First-principles data

At the HSE06 hybrid DFT level, Fe3 Ti2 Y1 (P4/mmm) (remark: without LO-TO splitting) shows a highest Γ-point phonon frequency of 380 cm-1.
According to DFT (PBEsol), Ga1 S4 Sc1 Sr1 (P4/nbm) has a static relative permittivity of 11.0.
According to r2SCAN meta-GGA, Bi1 In2 Y5 (I4/mcm) has a magnitude of the Bi quadrupole coupling constant of 23.2 MHz and a highest Bi NQR frequency of 3.87 MHz.
At the r²SCAN+SOC level, Ti3Ir4In (P4/mmm) shows an electronic DOS in a window of about ±0.4 eV centered on the Fermi energy of 0.598 states/eV per atom.
According to r2SCAN meta-GGA, C2 Mg1 Y2 (I4/mmm) has an atomic volume of 18.0 A^3/atom.
According to GW (G0W0@r²SCAN), 3R-AgGaO<sub>2</sub> has a calculated minimum vertical gap between the valence and conduction bands of 3.62 eV, a quasiparticle residue at the top of the valence band of 0.76, a CBM quasiparticle weight Z of 0.80, a calculated band gap including spin-orbit coupling of 2.12 eV and a calculated smallest direct gap including spin–orbit coupling (SOC) of 3.58 eV. In the lab, it shows a band gap of 2.5 eV (3-layer polytype, powder, diffuse reflectance). In the lab, AgGaO2 (β, Pna21) shows a band gap of 2.1 eV.
At the mBEEF level, Bi2 Sn1 Ti6 (P-62m) (on the lattice of Zr6SnBi2) shows an electronic DOS in a window of about ±0.2 eV centered on the Fermi energy of 1.024 states/eV per atom.
At the r2SCAN meta-GGA level, zinc-blende GaSb (F-43m) (-2% biaxial strain in the (001) plane) shows a density of 5.649 g/cc, an average nearest-neighbor distance ⟨d<sub>NN</sub>⟩ of 2.635 Å, a minimum first-shell distance around Ga of 2.635 Å, a largest Ga–ligand distance in the first coordination shell of 2.635 Å and an out-of-plane strain normal to (001) of 1.683 %. In the lab, unstrained GaSb (F-43m) shows a density of 5.6137 g/cm³ (single crystal, 298 K).
At the r²SCAN+rVV10 shifted to the HSE06 gap level, Cs3 Pr1 Se6 Tm2 (C2/m) shows a n<sub>∞</sub> of 2.28, an ε<sub>∞</sub> of 5.21, a n(589 nm) of 2.43, a birefringence Δn at long wavelengths of 0.075, a Δn(589 nm) of 0.106 and an Abbe number of 11.
At the HSE06 hybrid DFT level, Cd2Be2SSe3 (Amm2) shows a calculated E<sub>g</sub> of 2.47 eV.
At the r2SCAN meta-GGA level, Cs1 Cu1 Nd1 Te3 (R3m) shows a lowest principal plasma energy of 0.73 eV, a median-to-maximum ratio of the plasma frequencies along the three principal axes of 1, a solar absorptance α<sub>s</sub> (flat surface) of 71 %, a plasmonic figure of merit −ε′/ε″ at 1550 nm of 0.68, an optical reflectance for 1550 nm light of 58 % and a polarization-dependent reflectance difference (1550 nm) of 34 points.
At the HSE06 hybrid DFT level, Ge3 S2 Sn3 Te4 (Cm) (remark: doubtful: it includes the strain energy of another functional's geometry) shows an E<sub>f</sub> of -0.14 eV/atom.
At the HSE06 hybrid DFT level, gasparite-(La) (LaAsO<sub>4</sub>) shows a calculated E<sub>g</sub> of 6.35 eV.
According to r2SCAN meta-GGA, La3 Ni2 (C2/m) (remark: metallic, and in good metals electrons carry most of the heat) has a B/G ratio of 3.27, a longitudinal sound velocity of 2.91 km s⁻¹, a v<sub>t</sub> of 1.36 km s⁻¹, an average speed of sound of 1.53 km s⁻¹, a Debye temp. of 153 K and a minimal lattice thermal conductivity (k<sub>min</sub>) of 0.36 W/(m K).
At the r²SCAN+rVV10 level, Ag1 Al4 Se7 (Pmn2<sub>1</sub>) shows a net spin moment of 0.08 Bohr magnetons per atom.
According to PET-OMAD-S (machine-learned potential), Mg1 Pb3 Se4 (R-3m) (-1.5% uniaxial strain along [1-100]) has an E<sub>strain</sub> of 0.744 meV/atom and a σ (uniaxial, tension positive) of -0.608 GPa.
According to DFT-LDA, C2 Cu1 In1 Ti4 (P-6m2) has an electronic DOS in a window of about ±0.2 eV centered on the Fermi energy of 0.778 states/eV per atom.
According to DFT (PBEsol), neutral Cu<sub>i</sub> in Ca6 O8 Ti1 (Fm-3m) (30-atom cell) has a largest displacement of a host atom of 0.088 Å.
At the r²SCAN and r²SCAN+rVV10 level, CsLi2Cl3 (Pbcn) shows a static relative permittivity of 6.0.
According to r²SCAN+U+rVV10, Cl4 I2 Tl2 W1 (C2/m) has a net spin moment of 0.00 Bohr magnetons per atom.
According to r²SCAN with HSE06 band edges, Tb on Mg's site in MgMoN2 (P63/mmc) (in the growth that favours it most) (remark: further charges may be stable) has a defect formation enthalpy with the Fermi energy at midgap of 1.70 eV.
At the SevenNet-0 (machine-learned potential) level, Cd1 Cu1 O2 (I-42d) shows an atomic volume of 14.2 A^3/atom.
According to r2SCAN meta-GGA, Rh4 Sc1 Zn8 (I4/mmm) (remark: metallic, and in good metals electrons carry most of the heat) has a B/G ratio of 2.24, a longitudinal sound velocity of 4.99 km s⁻¹, a v<sub>t</sub> of 2.64 km s⁻¹, an average speed of sound of 2.95 km s⁻¹, a Debye temp. of 356 K and a minimal lattice thermal conductivity (k<sub>min</sub>) of 0.94 W/(m K).
At the r2SCAN meta-GGA level, N2 O3 Zr3 (P-1) shows a ΔE vs. competing phases of 41 meV/atom.
At the HSE06 hybrid DFT level, the (010) surface of SnGe4C (Cm) (3.8 Å film) shows a calculated E<sub>g</sub> of 1.16 eV.
According to MACE-MPA-0 (machine-learned potential), Cd1 Hg1 S3 Se1 Zn2 (Pm) (remark: without LO-TO splitting) has a highest Γ-point phonon frequency of 281 cm-1.
According to r²SCAN+rVV10, R-3m Ba2NF(0001) on Cmcm Ta3N5(001) has a W<sub>sep</sub> of 1.22 J/m², a d<sub>min</sub> (film–substrate) of 2.05 Å and an interfacial dipole shift of -0.582 eV.
According to r2SCAN meta-GGA, Ir2 Sc1 Ta1 (Pm) has a calculated E<sub>g</sub> of 0.00 eV.
According to r²SCAN+rVV10, Nd3Bi7 (Immm) has a ρλ product along the least favorable axis of 54.4 ×10⁻¹⁶ Ω m².
According to r²SCAN+rVV10, NiSi<sub>2</sub>(111) (Fm-3m) deposited on CaF<sub>2</sub>(111) (Fm-3m) (remark: this method failed a lab check: work of separation) has a W<sub>sep</sub> of 0.305 J/m².
At the r2SCAN meta-GGA level, Cu1 Pd6 Si1 Sr2 (C2/m) shows a DOS at E<sub>F</sub> of 0.33 per eV per atom.
At the HSE06 hybrid DFT level, Cu1 Ni1 O7 P2 (C2) shows an ε<sub>∞</sub> of 3.17, an optical index n of 1.78, a birefringence of 0.076, a R (below E<sub>g</sub>) of 0.079 and an optical polarizability of 11.7 Å³ per formula unit.